| compound | symmetry | system | theory | remark | result | experiment |
|---|---|---|---|---|---|---|
| Cd4HgS4Se | R3m, rhombohedral | - | HISS | - | theoretical smallest direct gap 1.383 eV | - |
| Cu2MgSiTeSe3 | Cm | Al on Mg's site | HSE06 hybrid DFT | - | transition level above valence band (+1/0) 1.55 eV; transition level below conduction band (+1/0) 0.22 eV | - |
| InSiSe3 | P-31m, trigonal | - | r²SCAN and r²SCAN+rVV10 | - | electronic permittivity 7.68; ionic permittivity 5.50; refractive index 2.77; birefringence 0.548; reflectance below the gap 0.221; electronic polarisability 20.6 Å³ per formula unit | - |
| tolovkite (IrSbS) | P2_13, cubic | (001) facet, 9.0 Å film | TASK | - | surface ionization energy 4.86 eV | - |
| CaAg2SiTe4 | I-42m, tetragonal | - | r²SCAN+rVV10 | - | energy above hull 83 meV/atom; cohesive energy 3.39 eV/atom; density 5.10 g/cm³; formation energy with spin-orbit coupling -0.454 eV/atom | - |
| Pd2Ag5Au5 | C2/m, monoclinic | - | r2SCAN meta-GGA | - | resistivity times mean free path along worst axis 14.6 ×10⁻¹⁶ Ω m² | - |
| Li2OsBr6 | P-31m, trigonal | - | r²SCAN+rVV10 | - | formation energy -0.89 eV per atom | - |
| Fe2Sc2O7 | Fd-3m, cubic | - | r²SCAN+U | - | field gradient Vzz (Fe) 4.45 ×10²¹ V/m²; field gradient's asymmetry (Fe) 0.00; field gradient Vzz (Sc) -4.57 ×10²¹ V/m²; field gradient's asymmetry (Sc) 0.00; quadrupole coupling size (Sc) 24.3 MHz; highest NQR line (Sc) 5.21 MHz | - |
| LaMg8Sb6 | R-3, rhombohedral | 121Sb Mössbauer spectroscopy | r²SCAN+rVV10 | - | isomer shift against InSb (Sb) 1.26 mm/s; quadrupole coupling (Sb) 3.44 mm/s; field gradient Vzz (Sb) -7.84 ×10²¹ V/m²; field gradient's asymmetry (Sb) 0.17 | - |
| Ba2CoPaO6 | Fm-3m, cubic | - | r²SCAN+U | - | highest NQR line (O) 0.946 MHz | - |
| CoMn2TiO6 | R3, rhombohedral | - | OFR2 | doubtful: so small a gap may close between the k-points | theoretical band gap 0.10 eV | - |
| Ba2Zn3AlGe4 | P-4m2, tetragonal | - | r2SCAN meta-GGA | - | interband ε2 (3 eV) 21; interband ε2 (5 eV) 6.9 | - |
| NaInCr4S8 | F-43m, cubic | - | HSE06 hybrid DFT | - | theoretical band gap 1.75 eV | - |
| P-3m1 BaMg2As2(0001) on F-43m SiC(110) | - | - | r²SCAN+rVV10 with HSE06 band edges | - | valence offset (film less substrate) 0.0640 eV; conduction offset (film less substrate) -0.586 eV | - |
| CsTaSiS5 | P-1, triclinic | - | r²SCAN+rVV10 | - | electron density of states mass 1.5 m_e; effective density of conduction states at 300 K 4.6e+19 per cm³; distance to the next conduction band 0.85 eV; hole mass 1.5 m_e; hole density of states mass 3.2 m_e; effective density of valence states at 300 K 1.5e+20 per cm³ | - |
| BaIn2GaGe | Imm2 | - | r2SCAN meta-GGA | - | mean Bader charge (Ba) 1.27 e; mean Bader charge (In) -0.15 e; mean Bader charge (Ga) -0.24 e; mean Bader charge (Ge) -0.73 e | - |
| SrPd4As3 | P4/mmm, tetragonal | - | r2SCAN meta-GGA | - | bulk modulus 105 GPa | - |
| Ba4In2Te2Se5 | P4/mbm | - | r²SCAN+rVV10 shifted to the HSE06 gap | - | refractive index at 589 nm (across c) 2.67; refractive index at 589 nm (along c) 2.80 | - |
| K2HfBr4Cl2 | C2/m, monoclinic | - | r²SCAN+rVV10 | - | mean Bader charge (K) 0.88 e; mean Bader charge (Hf) 2.38 e; mean Bader charge (Br) -0.68 e; mean Bader charge (Cl) -0.71 e | - |
| bcc Cr(100)/cubic SrS(100) interface | - | - | r²SCAN+rVV10 | this method failed a lab check: work of separation | work of separation 0.629 J/m² | - |
| Ca5Sn2Bi2 | Cmce, orthorhombic | - | r²SCAN+rVV10 | - | energy above hull 47 meV/atom; cohesive energy 3.45 eV/atom; density 5.02 g/cm³; formation energy with spin-orbit coupling -0.890 eV/atom | - |
| ScGa7N8 | Cm, monoclinic | Mg incorporated on the Ga sublattice, site 4b at 0.25 0.25 0.5 | HSE06 hybrid DFT | further charges may be stable | emission width at 300 K (electron capture at charge 0) 0.46 eV | - |
| Ag2Pu2O7 | C2/m, monoclinic | - | r²SCAN+U | - | sizes of spin moments (with spin-orbit coupling, O) 0.09 μB | - |
| Sr3SnSe | Pm-3m, cubic | - | HSE06 hybrid DFT | - | theoretical band gap 0.34 eV | - |
| LaPtRh2O6 | Cmmm, orthorhombic | - | r2SCAN meta-GGA | - | density 8.60 g/cm³; cohesive energy 5.31 eV/atom; states at Fermi level 0.424 per eV per atom | - |
| Ba2OF2 | Ibam | - | r2SCAN meta-GGA | - | bulk over shear modulus 2.80; longitudinal sound speed 3.43 km/s; transverse sound speed 1.68 km/s; mean sound speed 1.89 km/s; Debye temperature 196 K; minimum lattice thermal conductivity 0.46 W/(m K) | - |
| IrIn2 | Fm-3m | - | BEEF-vdW | - | lowest optical phonon at the zone centre (negative if imaginary) 129.9 cm⁻¹ | - |
| zircon-type HfSiO4 | - | +1% uniaxial strain along [001] | HSE06 hybrid DFT | - | volume 10.8 Å³ per atom | unstrained HfSiO4 (I41/amd): volume 10.73 Å³/atom (diffraction) |
| RbRaAsS4 | P2_1/m, monoclinic | - | r²SCAN+rVV10 | - | energy above hull 0.0 meV/atom; cohesive energy 3.77 eV/atom; density 4.05 g/cm³; formation energy with spin-orbit coupling -1.216 eV/atom | - |
| BaSbAs | P3m1, trigonal | - | HSE06 hybrid DFT | - | theoretical band gap 0.00 eV | - |
| Sr2YGaS5 | Cmc21 | at 300 K | r2SCAN meta-GGA | - | lattice thermal conductivity within one 100 nm grain (a) 3.4 W/(m K); lattice thermal conductivity within one 100 nm grain (b) 0.85 W/(m K); lattice thermal conductivity within one 100 nm grain (c) 1.2 W/(m K) | - |
| Mg3PN | Pm-3m | - | r2SCAN meta-GGA | - | bulk modulus 100 GPa | - |